Computed values

[r2SCAN+rVV10] TlTaCl6 [C2/c]: ΔE_hull = 0.0 meV atom⁻¹, cohesive energy of the solid = 3.92 eV/atom, ρ_calc = 4.81 g/cc, formation energy per atom including spin-orbit coupling = -1.571 eV/atom
[r²SCAN] Nb4C3As [P63/mmc, hexagonal]: Vzz(As) = -4.59 ×10²¹ V/m², electric field gradient asymmetry η at the arsenic nucleus = 0.00, abs(CQ) for As = 34.5 MHz, max. NQR freq. (As) = 17.3 MHz
[r2SCAN+U] Cu2Mn(PO4)2 [P1, triclinic]: Vzz(Mn) = -4.70 ×10²¹ V/m², electric field gradient asymmetry η at the manganese nucleus = 0.67, abs(CQ) for Mn = 37.5 MHz, max. NQR freq. (Mn) = 10.5 MHz
[r²SCAN] Cu2ZnGeTeS3(0 0 1) [Cm, monoclinic]: γ_surf = 0.42 J/m2
[r2SCAN+rVV10] C12H7ClFN3 [P-1, triclinic]: ΔE_hull = 350 meV atom⁻¹, cohesive energy of the solid = 5.27 eV/atom, ρ_calc = 1.65 g/cc
[r2SCAN+rVV10] P63/mmc Zr(0001)/P63mc AlN(0001)B interface, coincidence cell 4: shortest interatomic distance across the interface = 2.45 angstrom, potential step due to the interface dipole = 0.613 eV
[r²SCAN] Pt2Pd2Ni2AlGa [Pmmm], 2 + 2 superlattice: density of states within about 0.4 eV of the Fermi energy = 0.604 states/eV per atom, spin polarisation in the vicinity of the Fermi level = -53.01 %, maximum local spin moment = 0.675 μ_B
[r2SCAN+rVV10] Sn0.5Ge0.3Zn0.2O1.8 glass (remark: a learned potential made the glass): density d = 5.84 g/cc
[r²SCAN] cubic TiO2 [Fm-3m, cubic]: arithmetic mean of the Voigt and Reuss shear moduli = 96.21 GPa, Hill-averaged Young's modulus = 258.5 GPa, E − E(Pbcn) = 269.2 meV atom⁻¹, Poisson's ratio (Voigt–Reuss–Hill average) = 0.343 [experiment: TiO2 (P42/mnm): Young's modulus = 285.1 GPa (Hill average of measured elastic constants); TiO2 (rutile, P42/mnm): shear modulus = 109.48 GPa (single crystal, 298 K, Hill average from single-crystal constants, Brillouin scattering), Poisson's ratio = 0.29]
[r²SCAN] V2Ru5P [Pbam]: G = 144 GPa, Young's modulus = 371 GPa, lateral contraction ratio ν = 0.29, ρ_calc = 10.2 g/cc, K = 291 GPa, universal anisotropy index (5G_V/GR + KV/KR − 6) = 0.22
[r2SCAN+rVV10] Cs2PdBi2 [Cmcm, orthorhombic]: ω_max = 194 1/cm, average phonon frequency = 70 1/cm, equivalent Debye temperature for the first phonon frequency moment = 135 K, maximum phonon gap = 37 1/cm, vibrational zero-point energy = 13.1 meV atom⁻¹, heat capacity per unit mass at constant volume and 298 K = 0.156 kJ/(kg K)
[r²SCAN] Y2TiIr3Si4 [P-4m2, tetragonal]: electron occupation of the 4d subshell per yttrium atom = 2.1, occupied Y 4d band center relative to the Fermi level = -2.83 eV, electron occupation of the 3d subshell per titanium atom = 2.9, occupied Ti 3d band center relative to the Fermi level = -1.91 eV, electron occupation of the 5d subshell per iridium atom = 8.1, occupied Ir 5d band center relative to the Fermi level = -3.40 eV
[r²SCAN] Sc8C3OS3 [R-3m]: plasma energy ħω_p = 2.71 eV, RMS Fermi velocity = 3.48 ×10⁵ m/s, λ × ρ0 = 26.1 ×10⁻¹⁶ Ω m², smallest intraband plasma frequency = 2.31 eV, maximum Drude plasma frequency = 2.89 eV, resistivity scaling figure of merit ρλ for the best axis = 23.1 ×10⁻¹⁶ Ω m²
[r2SCAN+U] Sr2CrNbO6 [Fm-3m]: net spin moment = 0.00 μB/atom
[HSE06] NaLi2Fe(CO3)(PO4) [P21, monoclinic]: theoretical Eg^dir = 4.22 eV
[PBEsol] Sc2AsS [P63/mmc, hexagonal] (remark: without LO-TO splitting): highest Γ-point phonon frequency = 302 1/cm